{"compound": "BiKTe₂", "space_group": "No. 166", "system": "As atom occupying a Te lattice site, -0.8% (0001) epitaxial strain, dopant fraction 1/14", "method": "DFT (LDA)", "net μ_spin per cell [Bohr magnetons]": 0.903, "largest local spin magnetic moment μ_spin [Bohr magnetons]": 0.078}
{"compound": "TlFeS₂O₈", "space_group": "No. 12", "method": "DFT (r2SCAN)", "ΔHf [eV per atom]": -1.50}
{"compound": "Ba2Si", "space_group": "Fm-3m", "system": "+1.5% biaxial strain in the (001) plane", "method": "DFT (PBE)", "energy relative to the unstrained structure [meV atom⁻¹]": 3.102, "average of the two in-plane principal stresses (tension taken as positive) [GPa]": 0.761}
{"compound": "Cu₂GeSe₃", "space_group": "No. 8", "method": "DFT (r2SCAN)", "computed VBM–CBM gap [eV]": 0.00, "expt.": "Cu2GeSe3 (diamond type): band gap = 0.8 eV"}
{"compound": "NaNb3O8", "space_group": "Pmmn", "method": "DFT (r2SCAN)", "ΔHf [eV per atom]": -2.82}
{"compound": "VCr₃S₆", "space_group": "No. 44", "method": "DFT (r2SCAN)", "ΔHf [eV per atom]": -1.03}
{"compound": "Au₂ThP₂", "space_group": "No. 164", "method": "hybrid DFT (HSE06)", "computed direct gap Eg^dir [eV]": 1.06}
{"compound": "infinite-layer NiLaO₂", "system": "double counting: following, kelvin: 600", "method": "PBEsol+DMFT at 600 K, paramagnetic", "PM-state E_gap (DMFT) [eV]": 0.0, "DMFT long-time local moment along one axis in the paramagnetic state, maximum over sites [Bohr magnetons]": 0.8, "maximum root-mean-square z component of the instantaneous local moment in DMFT [Bohr magnetons]": 1.08}
{"compound": "Fe₄CdMgO₈", "space_group": "No. 216", "method": "r2SCAN+U", "magnetic moment per atom [μB per atom]": 0.00}
{"compound": "BaOs2O6", "space_group": "I4122", "method": "DFT (r2SCAN)", "computed direct gap Eg^dir [eV]": 0.54}
{"compound": "V₂Na₅F₉", "space_group": "No. 8", "method": "r2SCAN+U", "density [g/cm³]": 3.00, "energy relative to the most stable decomposition products [meV atom⁻¹]": 56}
{"compound": "LaPtGe2", "space_group": "Cmcm", "method": "DFT (r2SCAN)", "density [g/cm³]": 9.39, "energy relative to the most stable decomposition products [meV atom⁻¹]": -27, "E_coh [eV per atom]": 5.35, "electronic density of states at the Fermi level N(EF) [per eV per atom]": 0.33}
{"compound": "ZrS₄", "space_group": "No. 65", "method": "r2SCAN+rVV10", "magnetic moment per atom [μB per atom]": 0.00}
{"compound": "Cu₃PdBa₂", "space_group": "No. 191", "method": "DFT (r2SCAN)", "V/N [Å³ per atom]": 24.8}
{"compound": "wurtzite InN", "space_group": "P63mc", "system": "at 10 GPa", "method": "PBEsol on HSE06 bands with spin–orbit coupling", "directionally averaged electron mobility at room temperature [cm2/V·s]": 2856, "μe,ab (300 K) [cm2/V·s]": 3184, "300 K electron mobility along the crystallographic c-axis [cm2/V·s]": 2199, "isotropically averaged hole mobility (T = 300 K) [cm2/V·s]": 51.42, "300 K ab-plane hole mobility μh [cm2/V·s]": 59.50, "hole mobility along the c axis at room temperature [cm2/V·s]": 35.27, "expt.": "InN (P63mc) at ambient pressure: electron mobility = 3100 cm²/(V s) (300 K); InN (wurtzite, P63mc): electron mobility = 3200 cm²/(V s) (298 K, low doping); InN (wurtzite, P63mc) at ambient pressure: hole mobility = 30 cm²/(V s) (300 K)"}
{"compound": "Rb4PtPdF12", "space_group": "R-3m", "system": "-1.6% biaxial strain in the (0001) plane", "method": "rev-vdW-DF2", "V/N [Å³ per atom]": 17.1}
{"compound": "Bi₂YLi₃", "space_group": "No. 31", "method": "r2SCAN+rVV10", "ΔHf [eV per atom]": -0.77}
{"compound": "wurtzite BP", "space_group": "No. 186", "system": "uniaxial [0001] strain of +2%", "method": "HSE06@PBE", "computed lowest direct bandgap [eV]": 3.662, "expt.": "BP (F-43m): smallest direct gap = 4.25 eV (film, photo- and electroreflectance)"}
{"compound": "PtUAs", "space_group": "No. 194", "method": "the Hubbard-I limit (on PBEsol, with multiplets scaled as the lanthanides' are)", "f-ion valence in the Hubbard-I approximation": 4, "energy to transfer an electron from the valence band to the f shell (Hubbard-I) [eV]": 0.0}
{"compound": "PtAs2", "space_group": "C2/m", "system": "(001) surface, 16.6 Å film", "method": "optB88-vdW", "D(E) averaged from about 0.2 eV below to about 0.2 eV above EF [states/eV per atom]": 0.410}
{"compound": "Rb₂C₂O₄", "space_group": "No. 65", "method": "DFT (r2SCAN)", "V/N [Å³ per atom]": 16.3, "expt.": "Rb2C2O4 (Pbam): volume = 16.09 Å³/atom (diffraction)"}
{"compound": "TaLiF₆", "space_group": "No. 148", "method": "HSE06@PBE", "computed lowest direct bandgap [eV]": 8.896}
{"compound": "zinc-blende GaSb", "space_group": "No. 216", "system": "+1.5% biaxial (110) strain at constant perpendicular cell length", "method": "DFT (PBEsol)", "energy relative to the unstrained structure [meV atom⁻¹]": 4.148, "average of the two in-plane principal stresses (tension taken as positive) [GPa]": 1.745}
{"compound": "ZnCu₃AsO₈", "space_group": "No. 160", "method": "DFT (r2SCAN)", "computed direct gap Eg^dir [eV]": 0.91}
{"compound": "ZnCdGe₂O₆", "space_group": "No. 146", "method": "DFT (PBE)", "bulk modulus B [GPa]": 97}
{"compound": "Pd₄CaSrP₄", "space_group": "No. 65", "method": "DFT (PBEsol)", "average distance from Ca to its 16 nearest neighbors [Å]": 3.162}
{"compound": "SnRbAs", "space_group": "No. 186", "method": "DFT (PBEsol)", "V/N [Å³ per atom]": 32.8}
{"compound": "CsSbF6", "space_group": "R-3", "system": "on the lattice of CsBrF6", "method": "DFT (PBEsol)", "electron band mass [m_e]": 0.87}
{"compound": "ZnMgO₂", "space_group": "No. 115", "system": "(100) plane strained biaxially by -1.6%", "method": "HSE06@PBE", "computed VBM–CBM gap [eV]": 3.76, "expt.": "Mg0.5Zn0.5O (alloy): band gap = 4.5 eV (film)"}
{"compound": "Eu₂OI₂", "space_group": "No. 164", "method": "r2SCAN+rVV10", "ΔHf [eV per atom]": -2.14}
{"compound": "Bi₂Cu", "space_group": "No. 140", "system": "(101) surface, 8.8 Å thick film", "method": "DFT (PBEsol)", "avg. NN distance rNN [Å]": 2.726, "height difference between the highest and lowest nuclei in the film [Å]": 6.861, "smallest interatomic separation [Å]": 2.537}
{"compound": "epsilon-FeSi", "space_group": "P213", "system": "at 12 GPa", "method": "PBE0", "remark": "doubtful", "computed lowest direct bandgap [eV]": 1.849, "expt.": "FeSi (cubic FeSi (B20), P213) at ambient pressure: smallest direct gap = 0.07 eV (single crystal, 7 K, spectroscopic ellipsometry)"}